DFT results

ordered HfGa₀.₅Al₀.₅ (P4/mmm, tetragonal)
functional: DFT-r2SCAN
net magnetization: 0.0 Bohr magnetons per atom

Ti₃O (P312, trigonal)
functional: DFT-r2SCAN
Ti phonon band center: 245 cm⁻¹
O phonon band center: 433 cm⁻¹

Sn₂Pt₄LaCa (P6̄m2, hexagonal)
functional: DFT-r2SCAN
E_form: -0.9 eV/atom

CoIn2 on ZnO(10-10)
functional: r2SCAN with HSE06 band edges
remark: this method failed its lab check
barrier height Φ_Bn: 0.11 eV
barrier height Φ_Bp: 2.39 eV

Sr₄P₂O(101)/LiTaO₃(112̄0)
functional: r2SCAN+rVV10 with HSE06 band edges
valence-band offset (Sr₄P₂O minus LiTaO₃): 3.57 eV
conduction-band offset (Sr₄P₂O minus LiTaO₃): 0.23 eV

cubic Laves phase Ir₂Nd
functional: RPBE
length of lattice vector a: 7.736 Å
experiment: a = 7.605 Å (C15 Cu2Mg type)

Sn₄PtIr (P4/mmm, tetragonal), (101)-oriented surface, film 7.4 angstroms in thickness
functional: DFT-PBEsol
computed band gap E_g: 0.0 eV

CaMgAg (Pnma)
functional: DFT-r2SCAN
remark: metallic, and in good metals electrons carry most of the heat
electronic contribution to the thermal conductivity at 300 K (Wiedemann–Franz law): 60 W/m·K
K/G: 2.49
P-wave velocity V_P: 4.09 km/s
speed of sound (transverse waves): 2.09 km/s
mean sound speed: 2.34 km/s
Debye temperature (Θ_D): 239 K
minimum lattice thermal conductivity: 0.54 W/m·K

Pd5PtCu6 (C2/m)
functional: DFT-r2SCAN
reflectance at a wavelength of 450 nm: 58 %
reflectance at a wavelength of 550 nm: 64 %
reflectance at a wavelength of 633 nm: 67 %
reflectance at a wavelength of 650 nm: 67 %

La2Pd4ZnAl3 (P-4m2)
functional: DFT-r2SCAN
reflectance at a wavelength of 450 nm: 48 %
reflectance at a wavelength of 550 nm: 61 %
reflectance at a wavelength of 633 nm: 64 %
reflectance at a wavelength of 650 nm: 64 %

ordered Hf₀.₅Zr₀.₅O₂ (Pc, monoclinic), Ga-Ti pair (GaHf–TiHf), ordered alloy
functional: DFT-HSE06
remark: some electrons of Ga_Hf–Ti_Hf(-4) may be the host's own; the host may rearrange around Ga_Hf–Ti_Hf(-4); some electrons of Ga_Hf(-3) may be the host's own; the host may rearrange around Ga_Hf(-3)
pairing energy (E_F at the CBM, > 0 is attractive): -0.68 eV

Cr₅Te₄Se₄ (C2/m, monoclinic)
functional: DFT-r2SCAN
V_zz at the Te nucleus: 9.75 ×10²¹ V/m²
asymmetry parameter of the electric field gradient at Te: 0.76

Ni₆Mg₅Si (Immm, orthorhombic)
functional: DFT-r2SCAN
unscreened Drude plasma energy: 5.30 eV
minimum unscreened plasma energy over polarizations: 5.02 eV
lowest-energy plasmon: 15.11 eV
plasmonic figure of merit −ε′/ε″ at 633 nm: 0.39
solar absorptance at zero transmittance: 37 %
luminous transmittance of a 10 nm thick film: 37 %

PtSrBaSi (R3m, rhombohedral)
functional: r2SCAN+rVV10
L* value: 76
CIELAB a* (+ red, − green): 5
CIELAB b*: 9
chroma C*: 10

Ba2VOF6 (Cc)
functional: DFT-HSE06
electronic part of the relative permittivity (ε_el): 2.60
refractive index: 1.61
birefringence magnitude: 0.117
sub-gap reflectivity R: 0.055
electronic contribution to the polarizability: 12.7 Å³ per formula unit

HoNdNa₂O₄ (I4̄m2, tetragonal)
functional: r2SCAN shifted to the HSE06 gap
RI at 589 nm (polarization ⊥ c): 1.87
index of refraction for c-polarized light (589 nm): 1.90

ZrY₂Tl₂Se₆ (C2/m, monoclinic)
functional: r2SCAN+rVV10
nearest-neighbour Zr–Se distance: 2.71 Å
nearest-neighbour Y–Se distance: 2.85 Å
nearest-neighbour Tl–Se distance: 3.23 Å

MoGdB₄ (Pbam, orthorhombic), (211)-oriented surface
functional: DFT-r2SCAN
E_vac − E_F: 3.9 eV

CoGa₃(111)/Cr₂AlC(0001) junction
functional: r2SCAN+rVV10
ideal work of separation: 4.19 J/m2
minimum atom–atom distance between film and substrate: 2.47 Å
work function of CoGa₃ minus that of Cr₂AlC: -0.08 eV

Sr₂LiNH₂ (Pnma, orthorhombic), (101)-oriented surface, SrH-terminated, with H beneath
functional: DFT-r2SCAN
surface energy per unit area: 0.5 J/m2

cadmium telluride (CdTe) (P4₂/mnm, tetragonal)
functional: r2SCANh
computed band gap E_g: 1.8 eV
experiment: CdTe (F-43m): band gap = 1.44 eV

LaPdAs (P63/mmc)
functional: DFT-PBEsol
E_form: -1.3 eV/atom

ZnCdAt4 (P2221), 2 + 2 superlattice
functional: DFT-PBEsol
E_form: -0.6 eV/atom

UTm₂Sr₃P₆ (C2/m, monoclinic)
functional: r2SCAN+rVV10
effective hole mass along a direction tilted 13° from the normal to the b–c plane: 0.81 m₀
hole effective mass at 13 degrees from the crystallographic c direction: 1.8 m₀
hole effective mass along the b axis: 2.5 m₀

BiSc₃B₄O₁₂ (R32, rhombohedral)
functional: r2SCAN+rVV10
computed band gap E_g: 4.3 eV

Ca3Cu8Ga (R3m)
functional: DFT-r2SCAN
E_form: -0.1 eV/atom

ZnMg₂Ba₃ (P4/mmm, tetragonal)
functional: DFT-HSE06
remark: without LO-TO splitting
highest optical phonon frequency at Γ: 149 cm⁻¹

V5B2Sb (I4/mcm)
functional: DFT-r2SCAN
electronic DOS at the Fermi energy: 0.41 per eV per atom

ZnCuSi₄O₁₀ (P4/ncc, tetragonal)
functional: DFT-r2SCAN
in-plane (ab) electron effective mass: 21 m₀

ThRh₃(100)/MoSi₂(001) junction
functional: r2SCAN+rVV10
ideal work of separation: 5.40 J/m2
minimum atom–atom distance between film and substrate: 2.22 Å
work function of ThRh₃ minus that of MoSi₂: 0.18 eV

Au₂Sr₂Sb (C2/m, monoclinic)
functional: r2SCAN+rVV10
computed band-gap energy (incl. SOC): 0.00 eV

CePd2Sn3 (Pbcm)
functional: DFT-r2SCAN
volume: 23 Å³ per atom